At the BLYP level, bismuthinite (Bi₂S₃) (remark: it relaxed far from the starting structure; from a calculation that gave no moduli) shows an elastic constant C11 of 2.6 GPa, an elastic constant C12 of 1.0 GPa, an elastic constant C13 of 5.9 GPa, an elastic constant C33 of 27.3 GPa, an elastic constant C44 of 16.3 GPa and an elastic constant C66 of -4.2 GPa.
According to B3LYP, B4C (Cm) (remark: in the model cell's axes, which needn't be the real crystal's) has an elastic constant C11 of 528 GPa, an elastic constant C12 of 87.7 GPa, an elastic constant C13 of 87.3 GPa, an elastic constant C33 of 572 GPa, an elastic constant C44 of 225 GPa and an elastic constant C66 of 201 GPa.
According to r2SCAN, NaCl-type BaO has an elastic constant C11 of 131 GPa, an elastic constant C12 of 48.1 GPa, an elastic constant C13 of 48.1 GPa, an elastic constant C33 of 131 GPa, an elastic constant C44 of 34.6 GPa and an elastic constant C66 of 34.6 GPa. When it is measured, the C11 is 122 GPa (cubic, single crystal, 298 K), the C12 is 48.1 GPa (single crystal, 293 K, ultrasonic) and the C44 is 33.7 GPa (experimental value quoted from Madelung's handbook).
At the PBEsol+D3(BJ) level, Os₃Nb (Pm3̄m, no. 221) (remark: doubtful) shows an elastic constant C11 of 564.9 GPa.
According to MACE-MPA-0+D3(BJ) (machine-learned potential), CdAgPO₄ (I4̄, no. 82) has an elastic constant C11 of 75.12 GPa, an elastic constant C12 of 76.50 GPa, an elastic constant C13 of 53.59 GPa, an elastic constant C33 of 45.86 GPa and an elastic constant C44 of 8.58 GPa.
At the PBEsol level, Ga₂RuHf₃ (P4/mmm, no. 123) (remark: doubtful: the cell is unstable against strain in DFT) shows an elastic constant C11 of 121.5 GPa, an elastic constant C12 of 206.6 GPa, an elastic constant C13 of 115.9 GPa, an elastic constant C33 of 198.7 GPa and an elastic constant C44 of 56.00 GPa.
According to MACE-MPA-0 (machine-learned potential), MgPt3In2 (P-3m1) has an elastic constant C11 of 171.0 GPa, an elastic constant C12 of 114.0 GPa, an elastic constant C13 of 88.32 GPa, an elastic constant C33 of 215.6 GPa and an elastic constant C44 of 3.79 GPa.
According to r2SCAN, Mg₂Hf₂C (R3̄m, no. 166) (remark: doubtful: the cell is unstable against strain in DFT) has an elastic constant C11 of 135.8 GPa, an elastic constant C12 of 107.2 GPa, an elastic constant C13 of 19.13 GPa, an elastic constant C33 of 158.8 GPa and an elastic constant C44 of -435.3 GPa.
According to PET-MAD-S 1.6 (machine-learned potential), PtPdSb (F4̄3m, no. 216) has an elastic constant C11 of 146.8 GPa, an elastic constant C12 of 152.5 GPa and an elastic constant C44 of -4.49 GPa.
At the MACE-MPA-0 (machine-learned potential) level, Bi₂In₆Co (P6̄2m, no. 189) shows an elastic constant C11 of 57.85 GPa, an elastic constant C12 of 57.49 GPa, an elastic constant C13 of 44.63 GPa, an elastic constant C33 of 55.31 GPa and an elastic constant C44 of 14.49 GPa.
According to r2SCAN, MAX-phase Ti₂GeC has an elastic constant C11 of 307 GPa, an elastic constant C12 of 83.8 GPa, an elastic constant C13 of 101 GPa, an elastic constant C44 of 124 GPa and an elastic constant C66 of 112 GPa.
At the HSEsol level, spinel V₂FeO₄ (remark: in the listed cell's axes, as a mean over any domains of the calculated I4_1/amd structure) shows an elastic constant C11 of 232 GPa, an elastic constant C12 of 181 GPa, an elastic constant C13 of 181 GPa, an elastic constant C33 of 232 GPa, an elastic constant C44 of 86.2 GPa and an elastic constant C66 of 86.2 GPa.
At the r2SCAN level, AlPt₂Lu (Fm3̄m, no. 225) (remark: doubtful: the cell is unstable against strain in DFT) shows an elastic constant C11 of 173.8 GPa, an elastic constant C12 of 151.5 GPa and an elastic constant C44 of -19.16 GPa.
According to r2SCAN, CaPt3Si2 (P6/mmm) (remark: doubtful: two programs disagree under PBEsol) has an elastic constant C11 of 207.4 GPa and an elastic constant C33 of 350.9 GPa.
At the RPBE level, tetragonal Pb₂CsBr₅ (remark: from a calculation that gave no moduli) shows an elastic constant C11 of 8.4 GPa, an elastic constant C12 of 8.3 GPa, an elastic constant C13 of 2.2 GPa, an elastic constant C33 of 10.0 GPa, an elastic constant C44 of 2.9 GPa and an elastic constant C66 of 7.7 GPa.